Reported measurements

USbTe (ZrSiS type, P4/nmm, 6 atoms per cell) was studied experimentally, and its cell volume equals 169 Å³. BaFe12O19 (P63/mmc, Z = 2, diffraction) was studied experimentally, and its cell volume equals 688 Å³. As measured, WSi2 (C11b, I4/mmm, Z = 2) is found to have a cell volume of 81 Å³. La3Al (Pm-3m, 4 atoms per cell, single crystal, 300 K, single-crystal X-ray diffraction) was studied experimentally, and its cell volume equals 130 Å³. As measured, Pb7F12Cl2 (P-6, Z = 1, single crystal, X-ray diffraction) is found to have a cell volume of 365 Å³. As measured, PtAl (B20, P213, Z = 4) is found to have a cell volume of 114 Å³. KSO3 (P321, Z = 6, diffraction) was studied experimentally, and its cell volume equals 522 Å³. As measured, TbSF (P4/nmm, Z = 2, single crystal, 293 K, single-crystal X-ray diffraction) is found to have a cell volume of 99 Å³.